Computed values

| Formula | Space group | System | Theory | Remark | Result | measured |
|---|---|---|---|---|---|---|
| BiThN | P4/nmm | wavelength: 1064, thickness: 10 | DFT-r2SCAN | - | least plasma energy over polarisations 0.75 eV; width of the clear window above the lowest plasmon 0.00 eV; reflectance at 1064 nm 69 %; plasmonic quality −ε1/ε2 at 1064 nm 2.04; lightness L* 73; redness a* -7 | - |
| CdFe2O4 | R3m | - | r2SCAN+U | - | density 5.77 g/cm³; energy above competing phases 75 meV/atom | CdFe2O4 (cubic spinel, Fd-3m): density = 5.898 g/cm³ (ceramic, 298 K, X-ray density) |
| Sr₂PaN₂ | P3̄m1 | - | PBEsol with the coupling to phonons | - | Sommerfeld coefficient γ 12.89 mJ/(mol K²) | - |
| Cs2Ac3SbPo4 | R-3m | - | r2SCAN+rVV10 | - | magnetic moment 0.0 μB/atom | - |
| CaMn₂TeCl₄ | P3̄m1 | - | PBE+U | - | largest atomic moment 4.49 μB; magnetisation 0.00 T; lead of parallel spins over the best other order -18 meV per magnetic atom | - |
| romarchite (tin monoxide) | - | +0.8% biaxial strain in the (001) plane | DFT (LDA) | - | volume 17 Å³/atom | unstrained SnO (P4/nmm): volume = 17.46 Å³/atom (diffraction) |
| Sr3RuN3 | P63/m | - | DFT-r2SCAN | - | largest atomic moment 0.69 μB; magnetisation 0.00 T; size of the spin polarisation at Fermi level 0.0 %; lead of parallel spins over the best other order -26 meV per magnetic atom | - |
| Sr7Tl6Br2 | I4/mmm | - | r2SCAN+rVV10, from the Fermi surface | - | mean plasma frequency 4.15 eV | - |
| PbLa₂Se₄ | I4̄2d | - | r2SCAN with spin-orbit coupling | - | spin splitting at the valence edge in r2SCAN 0.000 meV; spin splitting at the conduction edge in r2SCAN 16 meV; valley splitting of the valence edge in r2SCAN 0.000 meV | - |
| YGaN₂ | P3m1 | - | DFT-r2SCAN | doubtful | hole mass (harmonic mean over directions) 1.678 m_e | - |
| calcium perrhenate | P3̄m1 | - | optB86b-vdW | - | density 5.02 g/cm³ | CaRe2O8 (phase not stated): density = 4.94 g/cm³ |
| LuNi₂Ge₂ | I4/mmm | - | PET-OMat-S (machine-learned potential) | - | volume 16 Å³/atom | - |
| SmFeN2 | P3121 | - | DFT-r2SCAN | - | density 7.01 g/cm³; energy above competing phases 13 meV/atom | - |
| ordered LiBa₀.₅Sr₀.₅Sb | P6₃/mmc | - | r2SCAN+rVV10 | - | formation energy -1.1 eV/atom | - |
| lanthanum oxytelluride | P3̄m1 | - | DFT-r2SCAN | - | density 6.42 g/cm³; energy above competing phases 112 meV/atom; cohesive energy 6.35 eV/atom | - |
| wurtzite boron phosphide | - | +1.6% biaxial strain in the (11-20) plane | DFT-PBEsol | - | lattice constant a 3.215 Å; lattice constant c 5.359 Å; density 2.920 g/cm³; mean distance to the nearest neighbour 1.963 Å; shortest distance from B to its first shell of neighbours 1.963 Å; longest distance from B to its first shell of neighbours 2.002 Å | unstrained BP (cubic, F-43m): density = 2.9 g/cm³ (298 K) |
| TiCuAl | F4̄3m | - | SevenNet-0 (machine-learned potential) | - | lowest optical phonon at the zone centre (negative if imaginary) 264.2 cm⁻¹ | - |
| α-beryllium sulfate | - | - | DFT-r2SCAN | - | formation energy -2.0 eV/atom | formation enthalpy = -1201 kJ/mol, or -2.074 eV/atom (powder, 298.15 K, evaluated thermochemical table) |
| Cs₄BeAs₂ | R3̄m | - | DFT-r2SCAN | - | density 3.77 g/cm³; cohesive energy 2.31 eV/atom | - |
| cadmium indium selenide | I4̄2m | - | r2SCAN+rVV10 | - | Fröhlich coupling α of the electrons 0.45; binding of the electrons' large polaron 10.4 meV; Fröhlich coupling α of the holes 0.97; binding of the holes' large polaron 22.7 meV; mean energy of the longitudinal polar phonons 23 meV; static permittivity behind the polarons 10.3 | - |
| Mn₂Fe₂Se₅ | C2 | - | DFT-r2SCAN | - | largest atomic moment 4.13 μB; magnetisation 0.00 T; lead of parallel spins over the best other order -341 meV per magnetic atom | - |
| brucite MgH2O2 | P-3m1 | sheet, 2 layers | PBEsol+D3 | - | electron effective mass 0.56 m_e | - |
| Na₂HgO₂ | I4/mmm | - | DFT-r2SCAN | - | density 6.06 g/cm³; energy above competing phases -143 meV/atom; cohesive energy 2.87 eV/atom | - |
| WMoS3Se | Cm | sheet, 2 layers | PBE+D3(BJ) | - | mean distance to the nearest neighbour 2.422 Å; height between the outermost atoms 9.460 Å; mean spacing of the layers 6.164 Å | - |